Computed values

Calculations on AcKSe2 (R-3m) (ε_biax = -3% in the (0001) plane, all other strains zero) with GGA-PBEsol (remark: without LO-TO splitting) yield a top optical phonon of 157 cm⁻¹.

Calculations on HgZn4S5 (I-4) with Stillinger-Weber (force field) (remark: without LO-TO splitting) yield a top optical phonon of 463 cm⁻¹.

Calculations on NbCo3Al2 (P4/mmm) (at 10 GPa) with HSE (remark: without LO-TO splitting) yield a top optical phonon of 425 cm⁻¹.

With SevenNet-0+D3(BJ) (machine-learned potential), we obtain for SrLa2O2F4 (I4/mmm) (remark: without LO-TO splitting) a top optical phonon of 537 cm⁻¹.

With r²SCAN, we obtain for SrAlGeH (P3m1) (+2% (10-10) biaxial strain) (remark: without LO-TO splitting) a top optical phonon of 1289 cm⁻¹. Experiment gives unstrained SrAlGeH (P3m1) a highest zone-centre phonon of 1250 cm⁻¹ (powder, infrared and inelastic neutron scattering).

Calculations on MnRhPtSn (F-43m) with HSE (remark: without LO-TO splitting) yield a top optical phonon of 203 cm⁻¹.

With r²SCAN, we obtain for Sr2TbCu2GaO7 (Ima2) (remark: without LO-TO splitting) a top optical phonon of 676 cm⁻¹.

Calculations on Ba2AgCu (R3m) (ε_biax = -3% in the (11-20) plane, all other strains zero) with GGA-PBEsol (remark: without LO-TO splitting) yield a top optical phonon of 171 cm⁻¹.

With PET-MAD-S 1.6 (machine-learned potential), we obtain for Cs3ZnF6 (P-1) (remark: doubtful; without LO-TO splitting) a top optical phonon of 487 cm⁻¹.

Calculations on Sr5O(PO4)3 (P63/m) with r²SCAN (remark: without LO-TO splitting) yield a top optical phonon of 1096 cm⁻¹.

With MACE-MPA-0 (machine-learned potential), we obtain for BaO3 (Aea2) (at a pressure of 10 GPa) (remark: doubtful: it relaxed to a cell whose proportions differ from the given one's by over 8%; without LO-TO splitting) a top optical phonon of 882 cm⁻¹.

Calculations on AcInTe2 (P21/m) with GGA-PBEsol (remark: without LO-TO splitting) yield a top optical phonon of 149 cm⁻¹.

With MACE-MPA-0 (machine-learned potential), we obtain for Hf3TiP4 (P3m1) (at a pressure of 7.5 GPa) (remark: without LO-TO splitting) a top optical phonon of 379 cm⁻¹.

Calculations on Na2TlNbO4 (I-42m) with r²SCAN (remark: without LO-TO splitting) yield a top optical phonon of 806 cm⁻¹.

With PET-MAD-S 1.6 (machine-learned potential), we obtain for LaAgZnAl2 (I-4m2) (remark: without LO-TO splitting) a top optical phonon of 344 cm⁻¹.

With GGA-PBEsol, we obtain for Ge4SnSSe4 (R3m) (+2.25% [1-100] uniaxial strain) (remark: without LO-TO splitting) a top optical phonon of 229 cm⁻¹.